Simulation summary

B1 neptunium monotelluride; OFR2; volume per atom: 29 Å³ per atom
chalcopyrite BeGeAs2(100) slab; r2SCAN+rVV10; γ_surf: 1.1 J m-2
K2NaNpSe4 (P2/m); r2SCAN+rVV10; heat of formation: -1.4 eV/atom
CdSrMgMoO6 (F-43m); r2SCAN+D3(BJ) (remark: doubtful); mean clamped-ion dielectric constant: 5.485; orientationally averaged refractive index in the long-wavelength limit: 2.342
NaHP2O6 (C2/c); r²SCAN; magnitude of e²qQ/h at the H site: 0.040 MHz; H NQR frequency ν_NQR (highest line): 0.033 MHz; main component V_zz of the EFG tensor at P: -7.84 ×10²¹ V/m²; electric field gradient asymmetry η at the phosphorus nucleus: 0.51
NiPdS2 (P-4m2); r²SCAN; volume per atom: 17 Å³ per atom
Ir2Si3 (P63/mmc); r²SCAN (remark: metallic, and in good metals electrons carry most of the heat); Pugh ratio (K/G): 3.34; speed of sound (longitudinal): 5.35 km s⁻¹; S-wave velocity V_S: 2.48 km s⁻¹; average sound speed v_avg: 2.79 km s⁻¹; Debye temperature T_D: 335 K; amorphous limit of the lattice thermal conductivity: 0.93 W/(m K)
tetrachlorodiborane (B2Cl4) (Pbca); r2SCAN+rVV10; average Bader charge of B: 1.41 e; average Bader charge of Cl: -0.70 e
W(110) in contact with Ta2B(101) (CuAl2 structure); r2SCAN+rVV10; work of separation (WoS): 5.13 J m-2; adhesion energy W_ad (capped at twice the metal's surface energy): 5.13 J m-2; equilibrium contact angle: 72 deg; interfacial distance: 1.88 Å
CrMoSe4 (P-6m2), at a temperature of 300 K; r2SCAN+rVV10; 100 × F_cubic/F_harmonic at classical thermal displacements: 14; Γ_4ph as a percentage of Γ_total for heat-carrying phonons: 4; wave-like tunneling share of κ_L in percent: 0.00
cubic triniobium tin, under uniaxial strain of +2% in the [111] direction, other dimensions fixed; rSCAN; density of electronic states g(E) within roughly 0.2 eV on either side of the Fermi level: 1.373 states/eV per atom
Sr5Fe4MoO15 (C2/m); r2SCAN with spin–orbit coupling; net spin magnetization: 0.31 T
Lu2Co12P7 (P-6); r²SCAN; heat of formation: -0.7 eV/atom
MgWTe3O12 (P2); r²SCAN (remark: has imaginary modes; without LO-TO splitting); top zone-centre optical mode: 870 cm⁻¹
KSn2 (P63/mmc); r²SCAN; spectral extent of optical hyperbolicity: 0.00 eV; absorptive part ε_2 of the interband dielectric function averaged from 800 to 2500 nm: 41
kagome Fe3Sn2 (R-3m); PBE+D3; magnetic moment per atom: 1.2 μB/atom; vs measured: net moment = 1.26 μB/atom (roughly, at 5 K, by magnetometry, on a single crystal)
Ti3S4 (P63/m); r²SCAN; plasma energy: 1.84 eV; RMS Fermi velocity: 3.02 ×10⁵ m/s; resistivity–mean free path product (ρλ): 46.2 ×10⁻¹⁶ Ω m²; lowest free-carrier plasma energy: 1.66 eV; Drude plasma energy (maximum over directions): 1.92 eV; ρλ along the most favorable axis: 42.5 ×10⁻¹⁶ Ω m²
MgCdTe2 (P-4m2), mobile electrons; r2SCAN with spin–orbit coupling; peak τ-scaled power factor σS²/τ at 300 K: 2.1 ×10¹⁰ W/(m K² s); peak τ-scaled power factor σS²/τ at 600 K: 8.3 ×10¹⁰ W/(m K² s); peak τ-scaled power factor σS²/τ at 900 K: 19 ×10¹⁰ W/(m K² s)
IrBi3 (Im-3); r2SCAN+rVV10; real relative permittivity (n² − k²) at 633 nm: 5.7; Im(ε) at 633 nm: 35
Sm2Te4O11 (C2/c); r²SCAN; effective hole mass along a direction tilted 4° from the normal to the a–b plane: 1.1 m0; hole effective mass along the b axis: 3.4 m0; valence-band hole effective mass at an angle of 4° to a: 5.2 m0
AgBiTi2O6(01-12) slab (R3); r²SCAN (remark: may be polar); γ_surf: 1.2 J m-2
nine-layer rhombohedral barium ruthenate(02-21) slab; r²SCAN; γ_surf: 1.0 J m-2
NbN(10-11) [P-6m2] on MoS2(0001) [R3m]; r2SCAN+rVV10; shortest interatomic distance across the interface: 2.45 Å; dipole-induced potential shift at the interface: -1.29 eV
SrBi2SnS6 (R3), at 300 K; r2SCAN+rVV10; a-axis lattice thermal conductivity of a single 100 nm grain: 1.0 W/(m K); b-axis lattice thermal conductivity of a single 100 nm grain: 1.0 W/(m K); intragrain lattice thermal conductivity along c for a grain size of 100 nm: 1.2 W/(m K)
Ba3P14(010) [P21/c] on TiS3(001) [P21/m]; r2SCAN+rVV10; work of interfacial separation: 0.232 J m-2; shortest interatomic distance across the interface: 3.32 Å; dipole-induced potential shift at the interface: 0.515 eV
CsLiHgS2 (Cmme), La_Hg; HSE06; (1+/1-) transition level above the valence band: 2.30 eV; (1+/1-) transition level below the conduction band: 1.19 eV
MoGa2B (P-1); r²SCAN; volume per atom: 14 Å³ per atom
a-Cu–Ti–Ni–N (63 at.% Cu, 14 at.% Ti, 7 at.% Ni and 16 at.% N); r²SCAN (remark: a learned potential made the glass; the alloy has partly unmixed; some cells are partly ordered); harmonic vibrational heat capacity per unit mass at 100 K: 0.249 J g⁻¹ K⁻¹; harmonic vibrational heat capacity per unit mass at 150 K: 0.325 J g⁻¹ K⁻¹; harmonic vibrational heat capacity per unit mass at 200 K: 0.370 J g⁻¹ K⁻¹; harmonic vibrational heat capacity per unit mass at 250 K: 0.397 J g⁻¹ K⁻¹; harmonic vibrational heat capacity per unit mass at 300 K: 0.415 J g⁻¹ K⁻¹; harmonic vibrational heat capacity per unit mass at 400 K: 0.436 J g⁻¹ K⁻¹
Ca2YBiO6 (R3); r²SCAN; single-axis rms displacement u_rms (Ca, 298 K): 0.081 Å; single-axis rms displacement u_rms (Y, 298 K): 0.066 Å; single-axis rms displacement u_rms (Bi, 298 K): 0.058 Å; single-axis rms displacement u_rms (O, 298 K): 0.086 Å
K2HgSiS3Se (Cm); r²SCAN; lowest zone-center optical phonon frequency (negative if imaginary): 43.47 cm⁻¹; mean clamped-ion dielectric constant: 4.839; orientationally averaged refractive index in the long-wavelength limit: 2.200
Rh2PdInB (P4/mmm); r²SCAN; n(Rh 4d) per atom summed over filled states: 8.3; rhodium 4d band centre (filled states only, Fermi level at zero): -2.55 eV; n(Pd 4d) per atom summed over filled states: 9.2; palladium 4d band centre (filled states only, Fermi level at zero): -3.63 eV; n(In 5s) per atom summed over filled states: 1.1; indium 5s band centre (filled states only, Fermi level at zero): -6.35 eV
YScAgCu (P4mm), Pd_Cu, 1 of 8 replaced; BEEF-vdW; substitution energy E_sub: -1.2 eV